DFT results

| formula | space group | system | method | result | lab value |
|---|---|---|---|---|---|
| CaBi₂O₄ | Imma | p-type transport | r²SCAN + spin-orbit coupling | thermoelectric power at 300 K and a carrier density of 1e+18 cm⁻³ 626 uV/K; thermoelectric power at 300 K and a carrier density of 1e+19 cm⁻³ 428 uV/K; thermoelectric power at 300 K and a carrier density of 1e+20 cm⁻³ 236 uV/K; thermoelectric power at 300 K and a carrier density of 1e+21 cm⁻³ 77 uV/K | - |
| NaErPd₆O₈ | Pm-3 | - | r2SCAN meta-GGA | fully quasi-harmonic mean linear thermal expansivity at T = 300 K computed with r2SCAN 7.6 ppm/K; percentage of the positive CTE contribution offset by negative-Grüneisen modes at 300 K (r2SCAN) 0.00 % | - |
| Ca₂Ga₂TaN₅ | Cmc2₁ | nonmagnetic calculation | r2SCAN meta-GGA | formation energy per atom -1.07 eV/atom | - |
| Na₂InBiI₆ | R3 | -1% (0001) biaxial strain | GLLB-SC | hole eff. mass (directional harmonic avg.) 0.480 m0 | - |
| MgZrN₂ | I4₁/amd | - | the study of doping limits (r²SCAN, against HSE06's band edges) | EC − EF at the n-type doping limit -0.59 eV; p-type pinning level E_pin − E_VBM 1.24 eV; higher of the two doping limits, each measured into the gap from its band edge 1.24 eV | - |
| TaOCl₃ | P4₂/mnm | - | r²SCAN+rVV10 | mean atomic volume 22.6 Å3/atom | - |
| C₁₈H₁₇N₃O | P2₁ | - | r²SCAN+rVV10 | mean atomic volume 9.1 Å3/atom | - |
| Ca₄Bi₂O | I4/mmm | p-type transport | HSE06 + spin-orbit coupling | thermoelectric power at 600 K and a carrier density of 1e+18 cm⁻³ 474 uV/K; thermoelectric power at 600 K and a carrier density of 1e+19 cm⁻³ 280 uV/K; thermoelectric power at 600 K and a carrier density of 1e+20 cm⁻³ 115 uV/K | - |
| BaLa₃In₂ | Pm | - | r2SCAN meta-GGA | computed band gap 0.00 eV | - |
| Ga4Al2O9 | P-3c1 | - | HSE06 hybrid DFT | computed lowest direct bandgap 5.70 eV; computed Eg^SOC 5.56 eV | - |
| LaNi5Zn7 | Imm2 | - | r2SCAN meta-GGA | N(EF) 0.40 per eV per atom | - |
| ordered Mg₀.₅Zn₀.₅O | P3m1 | - | r2SCAN meta-GGA | computed smallest valence-to-conduction band gap at the same k-point 2.306 eV | Mg0.5Zn0.5O (alloy, P63mc): band gap = 4.5 eV (film) |